AlIr (Pm-3m, 2 atoms per cell) | experimental | volume of the conventional unit cell 26.64 Å³, or 13.32 Å³ per atom
Fe4N (γ', Pm-3m, Z = 1, precipitates in nitrided R9 steel surface, X-ray diffraction) | experimental | volume of the conventional unit cell 54.63 Å³, or 10.93 Å³ per atom
Na2PdSe2O8 (P-1, 13 atoms per cell, 193 K, diffraction) | experimental | volume of the conventional unit cell 192 Å³, or 14.77 Å³ per atom
Te (A8, P3121, 3 atoms per cell, 298 K) | experimental | volume of the conventional unit cell 101.9 Å³, or 33.97 Å³ per atom
RbI3 (Pnma, Z = 4, crystal structure determination) | experimental | volume of the conventional unit cell 704.9 Å³, or 44.06 Å³ per atom
C8H9BrF3NO (P1, Z = 2, 200 K, diffraction) | experimental | volume of the conventional unit cell 498.6 Å³, or 10.84 Å³ per atom
Ba5Ru2Cl2O9 (Pnma, Z = 4, diffraction) | experimental | volume of the conventional unit cell 1292 Å³, or 17.95 Å³ per atom
Nb2CrSe4 (C2/m, 14 atoms per cell, diffraction) | experimental | volume of the conventional unit cell 268.4 Å³, or 19.17 Å³ per atom
Gd3Sn3Au7 (P63/m, Z = 2, 296 K, diffraction) | experimental | volume of the conventional unit cell 546.2 Å³, or 21.01 Å³ per atom
Pd16S7 (cubic, I-43m, 46 atoms per cell, nominal Pd2.2S, X-ray powder diffraction) | experimental | volume of the conventional unit cell 712.1 Å³, or 15.48 Å³ per atom
NaAlSiO4 (P63, Z = 8, diffraction) | experimental | volume of the conventional unit cell 733 Å³, or 13.09 Å³ per atom
CaGeP2O8 (C2/c, Z = 4, 293 K, diffraction) | experimental | volume of the conventional unit cell 551 Å³, or 11.48 Å³ per atom